Calculated properties

r2SCAN predicts that Cr3O5HF (No. 8) has a volumetric mass density of 4.51 g/cm³, an energy relative to the most stable decomposition products of 23 meV atom⁻¹, an E_coh of 5.01 eV per atom and a density of states at the Fermi energy of 0.23 per eV per atom.
HSE06 predicts that caesium lead chloride (No. 167) has a computed energy band gap of 2.92 eV.
VASP (PBEsol) predicts that Li-doped ZnSe (10^15.87 cm⁻³) grown at 1000 °C with an anion share of 0.45 has a log10 of the p-type carrier density in 1/cm³ of 16.52, an acceptor depth of 0.0820 eV and a supersaturation (μ − μ_sat) of -1.30 eV.
Experimentally, LuAu (Pm-3m) has a = 3.495 Å (diffraction). PBEsol predicts that B2 LuAu (Pm-3m) has a lattice constant a of 3.478 Å, a volumetric mass density of 14.67 g/cm³ and an average nearest-neighbor distance of 3.012 Å.
PBEsol predicts that M'-yttrium orthotantalate (+2% equibiaxial strain in (010)) has an orientationally averaged effective hole mass (harmonic average) of 1.855 m_e.
r2SCAN gives InGeTe3 (No. 148) a volume per atom of 33.4 Å^3/atom.
In the lab, IrO2 (P42/mnm) at ambient pressure shows a resistivity of 50 μΩ cm (300 K). PBEsol predicts that IrO2 (P42/mnm) (at 1.5 GPa) has an electron-phonon resistivity at 300 K of 7.8 μΩ cm.
HSE06 gives SmNaO2 (No. 66) a volumetric mass density of 5.78 g/cm³ and an energy relative to the most stable decomposition products of 25 meV atom⁻¹.
r2SCAN gives the (010) Zn2SrBaO2S2 surface (No. 38) (d_slab = 3.9 Å) a surface IP of 5.20 eV.
r2SCAN predicts that ThIr2BeB (I4mm) has a volumetric mass density of 13.91 g/cm³, an energy relative to the most stable decomposition products of 34 meV atom⁻¹, an E_coh of 6.81 eV per atom and a density of states at the Fermi energy of 0.29 per eV per atom.
PBEsol predicts that NbVO4 (Pmn21) (+0.75% uniaxial strain along [010]) has a volume per atom of 10.9 Å^3/atom.
PBEsol predicts that NaCl-type cadmium(II) selenide has an average electron speed at the Fermi level of 4.494 10⁵ m/s and an energy difference ΔE with respect to the wurtzite phase of 92.49 meV atom⁻¹.
r²SCAN+rVV10 gives TaB2PO8 (No. 146) a static relative permittivity of 4.4.
r2SCAN predicts that ScTl2KCl6 (No. 225) has a lightest principal electron mass of 1.24 m_e, a maximum directional electron effective mass of 1.24 m_e, an electron effective mass for density of states calculations of 2.423 m_e, a vertical energy gap from the conduction band edge to the next band up of 0.25 eV, a mh* along the lightest direction of 2.753 m_e and a largest principal effective mass of holes of 2.753 m_e.
PBEsol predicts that CdPdMg (No. 129) has a ΔEf of -0.34 eV per atom.
r²SCAN+rVV10 gives K2LiBP2 (P21/c) a volume per atom of 24.4 Å^3/atom.
r2SCAN gives NbScB4 (No. 47) a computed energy band gap of 0.00 eV.
r2SCAN gives Au9Ir3Li4 (No. 139) a volumetric mass density of 15.63 g/cm³, an energy relative to the most stable decomposition products of 163 meV atom⁻¹, an E_coh of 3.82 eV per atom and a density of states at the Fermi energy of 0.40 per eV per atom.
r²SCAN+rVV10 gives MgBaPBr (No. 156) a volumetric mass density of 3.68 g/cm³, an energy relative to the most stable decomposition products of 176 meV atom⁻¹ and an E_coh of 3.76 eV per atom.
PBEsol predicts that NbTi2CN2 (No. 139) (lattice fixed to that of Ti2VCN2) has a density of electronic states g(E) within roughly 0.2 eV on either side of the Fermi level of 0.304 states/eV per atom, a directionally averaged bare plasma frequency of 6.866 eV, a ħω_p,ab of 7.886 eV, a ħω_p,c of 4.129 eV, an orientationally averaged ρλ figure of merit of 8.056 10⁻¹⁶ Ω m² and a resistivity–mean free path product in the basal plane of 6.210 10⁻¹⁶ Ω m².
PET-OMat-S (machine-learned potential) gives Al2Ga2SbAs3 (No. 160) (ε_biax = +4.5% in the (11-20) plane, all other strains zero) an E_strained − E_unstrained of 40.85 meV atom⁻¹ and an average in-plane stress (σxx + σyy)/2 (tensile > 0) of 5.201 GPa.
PBE predicts that Cd3MgBa2Sb4 (No. 156) has a volume per atom of 33.2 Å^3/atom.
LDA predicts that Ir2CuAl (P4/mmm) (remark: without LO-TO splitting) has a maximum zone-center phonon frequency (no LO-TO splitting) of 329 cm^-1.
PBE+D3(BJ) predicts that a sheet of TiSnS4 (P2/m) (1 layer) has a cleaving energy of 0.40 J/m2.
r2SCAN gives TlLuSe2 (No. 166) a volume per atom of 28.1 Å^3/atom.
CHGNet 0.3.0 (machine-learned potential) gives TaTi (No. 65) a minimum optical phonon frequency ω_min at the Γ point (imaginary modes negative) of 60.90 cm^-1.
r²SCAN+rVV10 gives Bi2I3Cl3 (No. 22) a volumetric mass density of 4.96 g/cm³ and an E_coh of 2.52 eV per atom.
PBEsol predicts that Mo2Ta (No. 139) has a 300 K lattice-scattering resistivity in the basal plane of 3.687 μΩ cm, an e-ph resistivity at 300 K (I ∥ c) of 4.369 μΩ cm, an electron-phonon coupling constant λ of 0.192 and an electron mean free path at 300 K of 23.75 nm.
r²SCAN+rVV10 predicts that RbAgCl3 (I4/mmm) has a volume per atom of 25.8 Å^3/atom.
PBEsol+DMFT at 600 K with a fixed double counting, paramagnetic gives RuCoP (No. 62) (double counting: fixed, kelvin: 600) a computed paramagnetic-phase band gap from dynamical mean-field theory of 0.0 eV, an effective mass enhancement from dynamical mean-field theory of 1.4, a coefficient of the T-linear electronic heat capacity per formula unit in DMFT of 13.7 mJ/(mol K²), a DMFT long-time local moment along one axis in the paramagnetic state, maximum over sites of 0.3 Bohr magnetons and a largest equal-time local moment ⟨m_z²⟩^(1/2) from dynamical mean-field theory (DMFT) of 1.50 Bohr magnetons.
Experimentally, unstrained Cu (Fm-3m) has a plasma energy of 8.7 eV (Drude fit with constant interband permittivity), a plasma energy of 8.88 eV (Drude fit to measured dielectric function) and a plasma energy of 9.3 eV (bulk). PBE gives copper (+2.25% equibiaxial strain in (001)) a density of electronic states g(E) within roughly 0.2 eV on either side of the Fermi level of 0.305 states/eV per atom, an average electron speed at the Fermi level of 10.88 10⁵ m/s, a directionally averaged bare plasma frequency of 8.874 eV, a ħω_p,ab of 8.895 eV, a ħω_p,c of 8.831 eV and an orientationally averaged ρλ figure of merit of 6.849 10⁻¹⁶ Ω m².
r2SCAN gives NbAl4CN4 (No. 156) a magnetization M of 0.00 Bohr magnetons per atom.